* beta-FeB (Pnma): r²SCAN+DMFT at 600 K with a fixed double counting, paramagnetic gap in the paramagnetic DMFT spectral function 0.0 eV; vs measured: band gap 0 eV (a metal, no gap)
* Al₈Fe₄Lu (I4/mmm), u: 6.1, double counting: fixed, bands: pbesol, kelvin: 600: PBEsol+DMFT at 600 K with U = 6.1 eV and a fixed double counting, paramagnetic gap in the paramagnetic DMFT spectral function 0.0 eV, DMFT mass enhancement 2.50, linear specific-heat coefficient γ (DMFT, per f.u.) 131.1 mJ/(mol K²), largest long-time local moment (z component, paramagnetic DMFT) 0.97 μ_B, largest instantaneous local magnetic moment along one axis from DMFT 1.91 μ_B
* Co3NiIn6 (Cm), double counting: fixed, bands: pbesol, kelvin: 600: PBEsol+DMFT at 600 K with a fixed double counting, paramagnetic gap in the paramagnetic DMFT spectral function 0.0 eV, DMFT mass enhancement 1.68, linear specific-heat coefficient γ (DMFT, per f.u.) 37.6 mJ/(mol K²), largest long-time local moment (z component, paramagnetic DMFT) 0.49 μ_B, largest instantaneous local magnetic moment along one axis from DMFT 1.47 μ_B
* CuCo₆Y₁₂ (Im3̄): PBEsol+DMFT at 600 K with a fixed double counting, paramagnetic gap in the paramagnetic DMFT spectral function 0.0 eV, DMFT mass enhancement 1.10, linear specific-heat coefficient γ (DMFT, per f.u.) 44.8 mJ/(mol K²), largest instantaneous local magnetic moment along one axis from DMFT 1.42 μ_B, largest long-time local moment (z component, paramagnetic DMFT) 0.14 μ_B
* Mn₃V₂Ti₃ (R3m), double counting: fixed, bands: r2scan, kelvin: 600: r²SCAN+DMFT at 600 K with a fixed double counting, paramagnetic gap in the paramagnetic DMFT spectral function 0.0 eV, largest long-time local moment (z component, paramagnetic DMFT) 1.31 μ_B, largest instantaneous local magnetic moment along one axis from DMFT 2.22 μ_B
* Ti3SnC (Cmcm): PBEsol+DMFT at 600 K with a fixed double counting, paramagnetic gap in the paramagnetic DMFT spectral function 0.0 eV, DMFT mass enhancement 1.19, linear specific-heat coefficient γ (DMFT, per f.u.) 8.2 mJ/(mol K²), largest instantaneous local magnetic moment along one axis from DMFT 1.61 μ_B, largest long-time local moment (z component, paramagnetic DMFT) 0.15 μ_B
* Li8NbSe6 (R-3), double counting: fixed, bands: r2scan, kelvin: 600: r²SCAN+DMFT at 600 K with a fixed double counting, paramagnetic gap in the paramagnetic DMFT spectral function 0.0 eV, largest long-time local moment (z component, paramagnetic DMFT) 0.94 μ_B, largest instantaneous local magnetic moment along one axis from DMFT 1.72 μ_B
* Mn6AlGe (C2/m), double counting: fixed, bands: r2scan, kelvin: 600: r²SCAN+DMFT at 600 K with a fixed double counting, paramagnetic gap in the paramagnetic DMFT spectral function 0.0 eV, largest long-time local moment (z component, paramagnetic DMFT) 2.80 μ_B, largest instantaneous local magnetic moment along one axis from DMFT 3.18 μ_B
* V₂SnO₆ (P3̄1m), double counting: fixed, bands: pbesol, kelvin: 600: PBEsol+DMFT at 600 K with a fixed double counting, paramagnetic gap in the paramagnetic DMFT spectral function 0.0 eV, DMFT mass enhancement 2.10, linear specific-heat coefficient γ (DMFT, per f.u.) 49.0 mJ/(mol K²), largest long-time local moment (z component, paramagnetic DMFT) 0.72 μ_B, largest instantaneous local magnetic moment along one axis from DMFT 1.60 μ_B
* In₃Pd₂Co₄Sc₃ (I4/mmm), double counting: fixed, bands: r2scan, kelvin: 600: r²SCAN+DMFT at 600 K with a fixed double counting, paramagnetic gap in the paramagnetic DMFT spectral function 0.0 eV, largest long-time local moment (z component, paramagnetic DMFT) 0.50 μ_B, largest instantaneous local magnetic moment along one axis from DMFT 1.46 μ_B
* CuAgO₂ (C2/m), double counting: fixed, bands: r2scan, kelvin: 600: r²SCAN+DMFT at 600 K with a fixed double counting, paramagnetic gap in the paramagnetic DMFT spectral function 0.0 eV, DMFT mass enhancement 1.23, linear specific-heat coefficient γ (DMFT, per f.u.) 5.2 mJ/(mol K²), largest long-time local moment (z component, paramagnetic DMFT) 0.15 μ_B, largest instantaneous local magnetic moment along one axis from DMFT 0.84 μ_B
* BeFe₃Ti₃Si₂ (P6̄2m), double counting: fixed, bands: pbesol, kelvin: 600: PBEsol+DMFT at 600 K with a fixed double counting, paramagnetic gap in the paramagnetic DMFT spectral function 0.0 eV, DMFT mass enhancement 1.62, linear specific-heat coefficient γ (DMFT, per f.u.) 15.2 mJ/(mol K²), largest long-time local moment (z component, paramagnetic DMFT) 0.37 μ_B, largest instantaneous local magnetic moment along one axis from DMFT 1.80 μ_B
* Ti₂NiLa₄N₇ (I4mm): r²SCAN+DMFT at 600 K with a fixed double counting, paramagnetic gap in the paramagnetic DMFT spectral function 0.0 eV, largest instantaneous local magnetic moment along one axis from DMFT 1.35 μ_B, largest long-time local moment (z component, paramagnetic DMFT) 0.73 μ_B
* BiCoO3 (Pnma), j: 0.3, double counting: following, bands: pbesol, kelvin: 600: PBEsol+DMFT at 600 K with J = 0.3 eV, paramagnetic gap in the paramagnetic DMFT spectral function 0.6 eV, largest long-time local moment (z component, paramagnetic DMFT) 0.01 μ_B, largest instantaneous local magnetic moment along one axis from DMFT 0.96 μ_B; vs measured: BiCoO3 (tetragonal perovskite, P4mm): band gap 1.7 eV (powder, soft X-ray emission and absorption)
* CrMo₃ (P4/nmm), double counting: fixed, bands: r2scan, kelvin: 600: r²SCAN+DMFT at 600 K with a fixed double counting, paramagnetic gap in the paramagnetic DMFT spectral function 0.0 eV, DMFT mass enhancement 1.18, linear specific-heat coefficient γ (DMFT, per f.u.) 5.8 mJ/(mol K²), largest long-time local moment (z component, paramagnetic DMFT) 0.19 μ_B, largest instantaneous local magnetic moment along one axis from DMFT 1.98 μ_B
* Mn₂ReB (Cmcm): r²SCAN+DMFT at 600 K with a fixed double counting, paramagnetic gap in the paramagnetic DMFT spectral function 0.0 eV